DFT results

| Compound | Space group | Case | Theory | Remark | Result | experiment |
|---|---|---|---|---|---|---|
| CsCo2P2 | I4/mmm, no. 139 | - | r2SCAN | - | density 5.24 g/cm^3; E_hull (compound itself excluded from the hull) -70 meV per atom; atomization energy per atom 3.95 eV/atom; Fermi-level density of states 0.38 per eV per atom | - |
| Ti2Al4C5 | R-3m, no. 166 | - | r2SCAN | - | wavelength at the reflectance minimum 460 nm; reflectivity at the dip 26 % | - |
| BaCaGeO4 | P21/m, no. 11 | valence-band holes | r²SCAN + spin-orbit coupling | - | Seebeck coefficient at 900 K and a carrier concentration of 1e+18 cm⁻³ 772 uV/K; Seebeck coefficient at 900 K and a carrier concentration of 1e+19 cm⁻³ 574 uV/K; Seebeck coefficient at 900 K and a carrier concentration of 1e+20 cm⁻³ 375 uV/K; Seebeck coefficient at 900 K and a carrier concentration of 1e+21 cm⁻³ 172 uV/K | - |
| SrTiO3 | R-3c | interstitial Ti | DD-RSH-CAM | By its imaginary polar vibration the perfect crystal would distort at 0 K, and these numbers are for the undistorted form | E(+4/+3) - E_VBM 2.85 eV; E_CBM - E(+4/+3) 1.48 eV | - |
| HgSbP | P3m1, no. 156 | - | r²SCAN+rVV10 | - | average volume per atom 24 A^3/atom | - |
| orthorhombic chromium monoboride | - | - | revPBE+D3 | - | total magnetic moment per atom 0.0 Bohr magnetons per atom | - |
| Pm-3m SrTiO3(110) on Ia-3 Dy2O3(110) | - | - | r²SCAN+rVV10 with HSE06 band edges | 4f levels left out | valence band offset ΔEv (positive if lower in Dy2O3) 0.04 eV; conduction band offset ΔEc (positive if lower in Dy2O3) -2.11 eV | - |
| Cr3SBr7 | P3m1, no. 156 | - | r²SCAN+U+rVV10 shifted to the HSE06 gap | - | theoretical absorption onset relative to the band gap 0.24 eV; lowest photon energy with direct absorption coefficient α_dir ≥ 10 μm⁻¹ 2.88 eV; α_dir(589 nm) 0.00 per μm; ideal PCE at 0.5 μm absorber thickness (direct transitions only) 6.9 % | - |
| BaCoO2 | P4/nmm, no. 129 | - | rigid-ion Morse (force field) | not the ground state | average volume per atom 15 A^3/atom | BaCoO2 (P3121): volume = 16.62 Å³/atom (diffraction) |
| lautite (CuAsS) | - | - | r²SCAN + spin-orbit coupling | The undoped crystal's own electrons and holes change the coefficient by 10 μV/K or more up to 10¹⁹ per cm³ at 300 K, up to 10²⁰ at 600 K and up to 10²⁰ at 900 K, and the second set's often at heavier doping and lower temperature too. Those values, of which some even have their sign reversed, hang on the overlap, and on giving electrons and holes the same relaxation time. r2SCAN can close a real gap. HSE06 gives these bands a gap of 0.57 eV | undoped electrical conductivity over relaxation time along the a axis at 300 K 0.59 ×10¹⁸ per Ω m s; undoped electrical conductivity over relaxation time along the a axis at 600 K 1.8 ×10¹⁸ per Ω m s; undoped electrical conductivity over relaxation time along the a axis at 900 K 3.7 ×10¹⁸ per Ω m s; intrinsic b-axis conductivity normalised by the relaxation time τ at 300 K 3.0 ×10¹⁸ per Ω m s; intrinsic b-axis conductivity normalised by the relaxation time τ at 600 K 8.8 ×10¹⁸ per Ω m s; intrinsic b-axis conductivity normalised by the relaxation time τ at 900 K 18 ×10¹⁸ per Ω m s | - |
| NbCo6Ag5 | Cmmm, no. 65 | - | PBEsol+DMFT | - | highest long-lived on-site d-electron moment in the paramagnetic (PM) phase 1.027 μ_B; largest instantaneous d-shell magnetic moment 1.763 μ_B; QP mass enhancement 3.155 | - |
| TaNbN2 | P-62m, no. 189 | - | HSE06 | doubtful: it includes the strain energy of another functional's geometry | enthalpy of formation -1.3 eV/atom | - |
| SnGeSeTe | R3m, no. 160 | (11-20) facet, film thickness 4.2 Å | HSEsol | - | valence band maximum below the vacuum level 5.2 eV | - |
| cubic perovskite SrNbO3 | - | - | r²SCAN, from the Fermi surface | - | mean free-carrier plasma frequency ωpl 4.83 eV | - |
| monazite-type lanthanum chromate(V) | - | - | r²SCAN+U | - | number of electrons in occupied 5d states per La atom 1.0; band center ε_5d − E_VBM of occupied La states -4.58 eV; number of electrons in occupied 4f states per La atom 0.2; band center ε_4f − E_VBM of occupied La states -3.58 eV; number of electrons in occupied 3d states per Cr atom 3.9; band center ε_3d − E_VBM of occupied Cr states -4.89 eV | - |
| Ba4Sr4Mg | I4/m, no. 87 | - | r2SCAN | metallic, and in good metals electrons carry most of the heat | B/G ratio 2.00; speed of longitudinal sound waves 2.41 km s⁻¹; vt 1.32 km s⁻¹; Debye-averaged speed of sound 1.47 km s⁻¹; ΘD 114 K; minimum lattice contribution to the thermal conductivity 0.19 W/(m K) | - |